Ca₂Rh in Fm3̄m | DFT-r2SCAN | reflectance (450 nm) 38 % | reflectance (550 nm) 55 % | reflectance (633 nm) 54 % | reflectance (650 nm) 55 %
EuScSb in I4/mmm | r2SCAN+rVV10 | site moments (Eu) 6.97 μB | site moments (Sc) 0.47 μB | site moments (Sb) -0.09 μB
ScHf₁₃As₁₄ in P6₃, point defect Oᵢ | DFT-r2SCAN | binding energy of one added O atom 2.10 eV | volume that one added O atom takes up 10.9 Å³ | change of the cell's net moment with one O atom added 0.00 μB
Ga3AlN4 in P3m1, +2.4% biaxial strain in the (0001) plane | GFN1-xTB (tight binding) | energy relative to the unstrained cell 9.274 meV/atom | mean in-plane stress, positive in tension 4.601 GPa
anti-bixbyite Mg₃N₂, point defect Cr_Mg, 1 in 24 | DFT-HSE06 | substitution energy 1.34 eV
CaEu₂Po₃ in P3̄m1 | DFT-HSE06 | calculated least direct gap 1.75 eV
CaTiN₂ in I4₁/amd | DFT-r2SCAN | volume 11.7 Å³ per atom [experiment: CaTiN2 (Pmmn): volume = 13.41 Å³/atom (293 K, diffraction)]
TaNiP in Pnma | DFT-r2SCAN | states at the Fermi level 0.13 per eV per atom
BaAl2O4 in P212121 | DFT-r2SCAN (remark: signs depend on the cell's orientation) | second-harmonic coefficient (d14) -0.06 pm/V
Fe₃Co₂ in I4/mmm | r2SCAN with spin–orbit coupling | orbital moments (spins along c, Co) 0.060 μB | orbital moments (spins along a, Co) 0.062 μB
Ag₃VSSe₃ in R3m | PET-OMat-S+D3(BJ) (machine-learned potential) | elastic constant C44 12.09 GPa | Poisson's ratio (Hill average) 0.354 | longitudinal speed of sound in a polycrystal 2.614 km/s | transverse speed of sound in a polycrystal 1.242 km/s | elastic Debye temperature 138.9 K
Li₃FeRhO₅ in P1̄ | r2SCAN+U | nearest neighbours (Rh–O) 1.96 Å | nearest neighbours (Fe–O) 1.97 Å | nearest neighbours (Li–O) 2.06 Å
CaCoP2O7 in P-1 | r2SCAN+U | quadrupole coupling size (Co) 89.9 MHz | highest NQR line (Co) 18.7 MHz
Ti2Ni2Sn in P4/mbm | DFT-r2SCAN | energy of formation -0.47 eV per atom
Li2AmO3 in Cmmm | DFT-HSE06 | calculated band gap 1.07 eV
CsKIn₂I₈ in R3̄ | r2SCAN+rVV10 | nearest neighbours (In–I) 2.72 Å | nearest neighbours (K–I) 3.48 Å | nearest neighbours (Cs–I) 4.10 Å
η-TiNi₃ in P6₃/mmc, at 600 K | DFT-r2SCAN (remark: metallic, and in good metals electrons carry most of the heat; by r2SCAN, their part is 31 W/(m K) at 300 K; the lattice part leaves out scattering by electrons, so may be too high) | lattice thermal conductivity 8.3 W/(m K) | isotopically pure lattice thermal conductivity 8.7 W/(m K) | lattice thermal conductivity in 100 nm grains 7.0 W/(m K) | lattice thermal diffusivity 2.3 mm²/s | isochoric heat capacity 3.56 MJ/(m³ K) | heat capacity weighted anharmonic linewidth percent of frequency 0.91
Zr₂NiPd₃Al₂ in P3m1 | DFT-r2SCAN | elastic constant (C11) 235 GPa | elastic constant (C12) 132 GPa | elastic constant (C13) 111 GPa | elastic constant (C33) 245 GPa | elastic constant (C44) 47.1 GPa | elastic constant (C14) 5.2 GPa
AlAuB₄ in P6/mmm, at 3 GPa | CHGNet 0.3.0 (machine-learned potential) | volume 9.7 Å³ per atom
MgTiRuIr in F-43m, +1% biaxial strain in the (111) plane | OFR2 | density of states within about 0.2 eV of the Fermi level 0.693 states/eV per atom | mean Fermi velocity 4.458 10⁵ m/s | energy relative to the unstrained cell 2.745 meV/atom | mean in-plane stress, positive in tension 3.327 GPa
Zr2VS4Te2 in Cm | r2SCAN+D3(BJ) | calculated band gap 0.00 eV
ErPd₂In in Fm3̄m | DFT-r2SCAN | states at the Fermi level 0.46 per eV per atom
BaGe₂O₅ in Cmce, temperature: 300 | Boltzmann equation in the hybrid HSE06 | mean lattice thermal conductivity at 300 K by the Boltzmann equation in HSE06 4.09 W/(m K) | lattice thermal conductivity in its worst direction at 300 K by the Boltzmann equation in HSE06 2.04 W/(m K) | ratio of the best direction's lattice thermal conductivity to the worst's at 300 K by the Boltzmann equation in HSE06 2.77 | mean width of the phonons, as a share of their frequency, at 300 K by the Boltzmann equation in HSE06 1.93 % | share of the lattice thermal conductivity that is tunnelling between modes at 300 K by the Boltzmann equation in HSE06 8.11 %
In₃SnPb₂Sb₃ in R3 | MACE-MPA-0 (machine-learned potential) | bulk modulus 27 GPa